First-principles data

ordered Ba0.5Ca0.5Ag2 (space group P6/mmm, hexagonal) | r²SCAN | Ca quadrupolar coupling constant CQ (absolute value): 1.39 MHz | highest pure quadrupole resonance frequency of calcium: 0.297 MHz | principal component of the electric field gradient at the silver site: 6.11 ×10²¹ V/m² | ηQ(Ag): 0.00
MgBi4S7 (space group Cm, monoclinic), neutral Bi monovacancy | r2SCAN+rVV10 | vacancy-induced change in total magnetic moment: 1 μB
Y2Pd15Ag2 (space group R-3m) | r²SCAN | absorptive part of the interband relative permittivity at 3 eV: 13 | absorptive part of the interband relative permittivity at 5 eV: 4.9
I41/a SrZnF4 (101) with an Im-3m Nb (110) overlayer | r2SCAN+rVV10 with HSE06 band edges (remark: this method failed a lab check: a barrier's change between two metals on one substrate) | φBn: 1.23 eV | φBp: 6.43 eV
ordered Mg0.75Cd0.25S (space group P-43m, cubic), CB electrons | r2SCAN + spin-orbit coupling | thermoelectric power at 600 K and a carrier density of 1e+18 cm⁻³: -411 μV K⁻¹ | thermoelectric power at 600 K and a carrier density of 1e+19 cm⁻³: -220 μV K⁻¹ | thermoelectric power at 600 K and a carrier density of 1e+20 cm⁻³: -74 μV K⁻¹
Ti3W3C4 (space group P3m1) | r²SCAN | volume: 12.2 Å^3/atom
AlIrHf (space group Pnma, orthorhombic) | r²SCAN | heat of formation: -1.02 eV per atom
GaRh4Sc2Ge (space group P4/mmm, tetragonal) | r²SCAN | absorptive part of the interband relative permittivity at 3 eV: 15 | absorptive part of the interband relative permittivity at 5 eV: 16
Mg3VO4 (space group P2/c), start: r²SCAN | spin-polarised G₀W₀@r2SCAN (with PBEsol+U's spin-orbit coupling added) | G0W0 quasiparticle band gap including spin-orbit coupling (r2SCAN starting point): 3.43 eV | conduction band edge spin splitting (r2SCAN+G0W0 with SOC): 0.00 eV | position of the lowest empty d state relative to the CBM from r²SCAN-based G₀W₀ with spin-orbit coupling: 1.42 eV
Sr2P (space group R-3m, rhombohedral) | r2SCAN+rVV10 | vertical distance between the top and bottom atoms of a layer: 3.14 Å | layer strain upon isolation from the bulk: -0.7 % | bulk interlayer spacing: 7.06 Å | nearest atom-pair distance across the interlayer gap: 4.74 Å
BaFe3P3O12 (space group Imma, orthorhombic) | r2SCAN+U shifted to the HSE06 gap | calculated absorption onset energy minus bandgap: 1.40 eV | E_onset (direct absorption, α = 10/μm): 2.78 eV | linear absorption coefficient (direct transitions, 589 nm): 0.00 per μm | ideal solar cell efficiency for a 0.5 μm thick absorber with direct absorption only: 3.9 %
KNdS2O8 (space group P-1, triclinic) | the Bethe-Salpeter equation for an X-ray absorption spectrum (on r2SCAN's bands) | σ_abs at the first S K-edge XAS peak (BSE): 0.87 Mb
GeSb2Se2Te2 (space group R-3m, rhombohedral) | GGA-PBEsol | lowest zone-centre optic mode frequency (negative when imaginary): 33.69 1/cm
2H-ZnS | r²SCAN | volume: 19.6 Å^3/atom [experiment: volume = 19.81 Å³/atom (diffraction)]
VTl3S4 (space group I-43m, cubic), using the r2SCAN-rVV10 relaxed structure | r2SCAN with its own U and V | calculated bandgap: 2.57 eV [experiment: optical gap = 1.8 eV (optical transmittance edge)]
BaSiTeO6 (space group P312, trigonal) | HSE06 | minimum vertical separation between the two lowest conduction bands near the CBM (HSE06, up to 5 eV): 2.51 eV
Al3Co4Ti (space group I4/mmm, tetragonal) | r²SCAN | rms Fermi velocity: 5.21 10⁵ m/s | unscreened plasma frequency along a: 4.74 eV | b-axis plasma frequency: 4.74 eV | plasma energy along the c direction: 0.77 eV
BaNi2S4 (space group P21/m), at 300 K | r²SCAN | κL along a in a single 100 nm grain: 3.4 W m-1 K-1 | intragranular κ_lat along the b axis (grain size 100 nm): 4.6 W m-1 K-1 | lattice thermal conductivity κL of an individual 100 nm crystallite along the c axis: 1.9 W m-1 K-1
a-Y40O60, Al interstitial, site average | HSE06 (remark: this method failed its lab check; a learned potential made the glass) | defect U_eff, charge state +2: -0.89 eV
ScLiP2O7 (space group P21, monoclinic) | r²SCAN | maximum phonon wavenumber: 1260 1/cm | highest zone-centre LO frequency: 1258 1/cm | average phonon frequency ⟨ω⟩: 507 1/cm | Debye characteristic temperature from the first moment of the phonon spectrum: 973 K | maximum phonon gap: 152 1/cm | zero-point vibrational energy: 94.4 meV per atom
Fe2P (space group P-62m) | r²SCAN | net magnetization: 1.05 μB/atom [experiment: net moment = 0.98 μB/atom (by magnetisation measurements, on a single crystal)]
InPd2Sr (space group Pmma, orthorhombic) | r²SCAN | (ρλ)_max (worst transport axis): 21.1 ×10⁻¹⁶ Ω m²
Zr3Pd3Sb4 (space group I-43d) | r²SCAN | Pugh's ductility index (B/G): 2.52 | vl: 4.68 km/s | transverse sound velocity: 2.38 km/s | Debye sound velocity vD: 2.67 km/s | T_Debye: 289 K | amorphous limit of the lattice thermal conductivity: 0.69 W m-1 K-1
a-Al0.72Si0.28O0.82N0.547 | r2SCAN+rVV10 (remark: a learned potential made the glass) | density ρ: 3.063 g/cm³ | Young's modulus E: 189.652 GPa | average cation coordination number: 4.261 | avg. bond length: 1.807 Å | energy of formation: -2.326 eV per atom